DFT results

When C13H11N3O (P-1) is calculated with r2SCAN+rVV10, the compression modulus is 14 GPa.

When Mg3ZnSTe3 (R3m) is calculated with hybrid DFT (HSE06), the compression modulus is 44 GPa.

When Sc$_{5}$Hf$_{3}$N$_{8}$ (R$\bar{3}$m) is calculated with DFT (r2SCAN), the compression modulus is 237 GPa.

We ran DFT (r2SCAN) on Ba$_{3}$Sn$_{5}$ (Cmcm) and found that its compression modulus is 32 GPa.

When Hf$_{2}$RhIr (Cmcm) is calculated with DFT (r2SCAN), the compression modulus is 200 GPa.

We ran DFT (r2SCAN) on Zn5S4Te (Imm2) and found that its compression modulus is 71 GPa.

We ran DFT (r2SCAN) on YCo$_{2}$P$_{2}$ (I4/mmm) and found that its compression modulus is 155 GPa.

We ran DFT (r2SCAN) on RbSc$_{3}$Se$_{4}$ (P6$_{3}$/mmc) and found that its compression modulus is 59 GPa.

When B6O (R-3m) is measured, the bulk modulus is 230 GPa (polycrystal). We ran DFT (r2SCAN) on alpha-boron suboxide and found that its compression modulus is 237 GPa.

We ran r2SCAN+rVV10 on magnesium tetraborate (MgB$_{4}$O$_{7}$) (Pmn2$_{1}$) and found that its compression modulus is 112 GPa.

When Co4Cu3 (I4/mmm) is calculated with MACE-MPA-0 (machine-learned potential), the compression modulus is 152 GPa.

We ran DFT (r2SCAN) on La3Zn3Si2 (Cmcm) and found that its compression modulus is 62 GPa.